According to HSE06, Hf2RuNiBi2 [I-42d] has a calculated direct band gap of 0.970 eV, a Voigt–Reuss–Hill shear modulus of 65.54 GPa, a modulus of elasticity (Hill average) of 169.1 GPa, a single-crystal elastic constant C11 of 229.5 GPa, a single-crystal elastic constant C12 of 86.05 GPa and a single-crystal elastic constant C13 of 86.81 GPa.
At the rSCAN level, Na2CdBr4 [Cmmm] (-1.5% uniaxial strain along [001]) shows a calculated direct band gap of 3.740 eV.
According to GFN1-xTB (tight binding), 36H-SiC [P3m1] (+1% biaxial strain in the (0001) plane) has a calculated direct band gap of 2.924 eV. In experiments on unstrained SiC (3C, F-43m), the smallest direct gap is 5.8 eV (X5v-X1c critical point transition, assigned with band calculation, reflectivity).
According to HISS+SOC, the BiCuSF$_2$ (110) surface [Cmcm] (3.7 Å film) has a calculated direct band gap of 3.758 eV.
According to evGW@r2SCAN, ZnCuAgSiSe$_4$ [I$\bar{4}$] has a calculated direct band gap of 1.855 eV.
At the LDA level, the Cd$_2$SSe (100) surface [Pmmn] (7.8 Å film) (remark: doubtful: the gap is so narrow that the bands may be crossed or inverted) shows a calculated direct band gap of 0.052 eV.
At the HSE06 level, Al3As2Sb [P3m1] shows a calculated direct band gap of 1.075 eV.
At the rVV10 level, C$_{14}$H$_{14}$N$_4$O$_4$ [P$\bar{1}$] (-1.5% biaxial strain in the (001) plane) shows a calculated direct band gap of 1.696 eV.
According to HSE06, Al$_5$B$_2$P$_2$As$_5$ [R3m] has a calculated direct band gap of 1.115 eV.
At the r2SCAN0 level, 1T-HfS2 [P-3m1] (+4.5% shear strain between [1-100] and [11-20]) shows a calculated direct band gap of 3.537 eV.
According to AM05, Si$_3$Ge$_2$Sn [I$\bar{4}$m2] has a calculated direct band gap of 0.251 eV.
At the GW (G0W0 from r2SCAN) level, MgGa2Se4 [P-42m] shows a calculated direct band gap of 2.731 eV. Experiment gives MgGa2Se4 (defect chalcopyrite-like, tetragonal, I-4) a band gap of 2.96 eV (powder, 300 K, UV-Vis-NIR diffuse reflectance).